With r2SCAN, we obtain for Ti2TaSn (Cmcm) a lowest zone-centre optic mode frequency (negative when imaginary) of 98.17 cm-1.
With r2SCAN+rVV10, we obtain for AgPuH2Br8 (P-1) a V_zz at the Ag nucleus of -10.2 ×10²¹ V/m², an EFG asymmetry (Ag) of 0.19, a V_zz at the H nucleus of 1.63 ×10²¹ V/m², an EFG asymmetry (H) of 0.03, a magnitude of e²qQ/h at the H site of 0.113 MHz and a highest H NQR frequency of 0.086 MHz.
Calculations on Tb3SbO7 (Cmcm) with r2SCAN yield a mean on-site interatomic force constant (IFC) for Tb of 220 N/m, a mean on-site interatomic force constant (IFC) for Sb of 609 N/m and a mean on-site interatomic force constant (IFC) for O of 203 N/m.
Calculations on BaZrV₂O₈ (C2/m) with r2SCAN shifted to the HSE06 gap yield a n(0) of 1.93, a high-frequency dielectric constant of 3.73, a refractive index n (λ = 589 nm) of 1.98, an optical birefringence (λ → ∞) of 0.063, an optical anisotropy Δn (589 nm) of 0.064 and a V_d of 26.
With LDA, we obtain for molybdic oxide-II ((001) biaxial strain, ε_∥ = -1.5%, ε_⊥ = 0) a calculated E_g (direct) of 2.514 eV. Experiment gives MoO3 (orthorhombic alpha-MoO3, Pnma) a smallest direct gap of 3.2 eV (nanostructure, diffuse reflectance spectroscopy).
With HSE06 + SOC, we obtain for electron carriers in YAgSe₂ (P2₁2₁2₁) a S (900 K, doping 1e+18 cm⁻³) of -696 μV/K, a S (900 K, doping 1e+19 cm⁻³) of -498 μV/K, a S (900 K, doping 1e+20 cm⁻³) of -302 μV/K and a S (900 K, doping 1e+21 cm⁻³) of -129 μV/K.
Calculations on LaCuIn₂Si (Imm2) with WC yield a density of states within about 0.2 eV of the Fermi energy of 0.495 states/eV per atom.
Calculations on the (012) surface of Ti2GeSi (P21/m) (ending in TiGeSi over Ti) with r2SCAN yield an outward shift δz of outer Ti atoms with respect to mid-slab of -0.21 Å, an outward shift δz of outer Ge atoms with respect to mid-slab of 0.16 Å and an outward shift δz of outer Si atoms with respect to mid-slab of 0.08 Å.
Calculations on MoV₂N (P4/nmm) with r2SCAN yield a formation enthalpy of -0.42 eV atom⁻¹.
Calculations on a freestanding sheet of In₂GaV₃C₃Ge₃ with LDA (remark: doubtful: it includes the strain energy of another functional's geometry) yield a mixing energy relative to isostructural InVCGe and GaVCGe sheets of -10.65 meV/atom.
With r2SCAN, we obtain for Zn₃BeS₄ (R3m) (at T = 300 K) a phonon thermal conductivity in the a direction inside one 100 nm grain of 9.6 W/m·K, a single-grain lattice thermal conductivity κ_l (b axis, 100 nm grain) of 9.6 W/m·K and a lattice thermal conductivity κ_L of an individual 100 nm crystallite along the c axis of 5.5 W/m·K.
Calculations on Pd incorporated on the Mg sublattice in chalcopyrite magnesium silicon arsenide (sublattice concentration 1/16) with PBEsol+DMFT yield a max. long-lived d moment (PM state) of 0.022 Bohr magnetons and a max. instantaneous d moment of 0.671 Bohr magnetons.